Simulation summary

Formula	Space group	Case	Theory	Result	experiment
rock-salt LaSe	Fm-3m	-	GGA-PBEsol	density of states within about 0.2 eV of the Fermi level 0.594 states/eV per atom; mean Fermi velocity 6.880 10⁵ m/s; shear modulus (Hill average) 34.67 GPa; Young's modulus (Hill average) 90.63 GPa; elastic constant C11 196.2 GPa; elastic constant C12 19.19 GPa	-
AuMnCs₂F₈	P1̄	-	r²SCAN+U+rVV10	density 5.28 g/cm³	-
Cd2ZnSe3	I-4m2	-	GGA-PBEsol	elastic constant C13 48.97 GPa; elastic constant C33 72.86 GPa; elastic constant C44 25.57 GPa; Poisson's ratio (Hill average) 0.351; longitudinal speed of sound in a polycrystal 3.806 km/s; transverse speed of sound in a polycrystal 1.821 km/s	-
TlNa₂SbS₃	P2₁3	-	r²SCAN+rVV10	volume 24.6 Å³ per atom	-
Sn₃SeS₅	R3	nanosheet, thickness 1 layer	PET-OMAD-S+D3(BJ) (machine-learned potential)	cleavage energy 0.51 J/m²	-
BaGeB₂O₆	R3̄	-	r²SCAN	density 4.63 g/cm³; energy above competing phases 30 meV/atom; cohesive energy 6.11 eV/atom	-
La₂TeI₂	R3̄m	-	vdW-DF3-opt2	density 5.79 g/cm³; energy above competing phases 3 meV/atom; states at Fermi level 0.55 per eV per atom	-
PtMg₂Si	P6₃/mmc	-	r²SCAN	width of the hyperbolic range of photon energy 0.36 eV; chroma C* 3; lightness L* 75; redness a* -2; yellowness b* 3; least plasma energy over polarisations 2.37 eV	-
RuV₃Sc₂	R3̄m	-	GGA-PBEsol	energy of formation -0.10 eV per atom	-
P-phase NaNbO3	Pbcm	-	HSE	theoretical least direct gap 3.87 eV	smallest direct gap = 4.45 eV (295 K, spectroscopic ellipsometry)
3R-silver indium oxide	-	under 8 GPa pressure	GGA-PBEsol	shear modulus (Hill average) 24.18 GPa; Young's modulus (Hill average) 69.07 GPa; elastic constant C11 207.7 GPa; elastic constant C12 101.7 GPa; elastic constant C13 125.0 GPa	-
gold (Au)	-	under 3 GPa pressure	GGA-PBE	theoretical band gap 0.00 eV	Au (Fm-3m) at ambient pressure: band gap = 0 eV (a metal, no gap)
AlW₂N	P6₃/mmc	-	PET-OMAD-S (machine-learned potential)	shear modulus (Hill average) 95.03 GPa; Young's modulus (Hill average) 252.8 GPa; elastic constant C11 372.9 GPa; elastic constant C12 203.9 GPa; elastic constant C13 167.8 GPa; elastic constant C33 408.3 GPa	-
Ir₄W₄B	C2/m	-	GGA-PBE	net moment 0.00 μB per atom	-
tungsten thiotetrabromide (WSBr₄)	I4	-	r²SCAN+D4	theoretical band gap 1.53 eV	-
InPt₄PdSi	P4/mmm	-	r²SCAN	phonon-limited resistivity at 300 K along the best direction in r2SCAN 8.83 μΩ cm; ratio of the highest to the lowest resistivity by direction in r2SCAN 1.28; phonon-limited resistivity at 77 K by Ziman's formula in r2SCAN 1.84 μΩ cm; rise of the phonon-limited resistivity with temperature at 300 K in r2SCAN 0.35 % per K; Drude lifetime of the electrons at 300 K 20.3 fs; plasma energy in r2SCAN 5.03 eV	-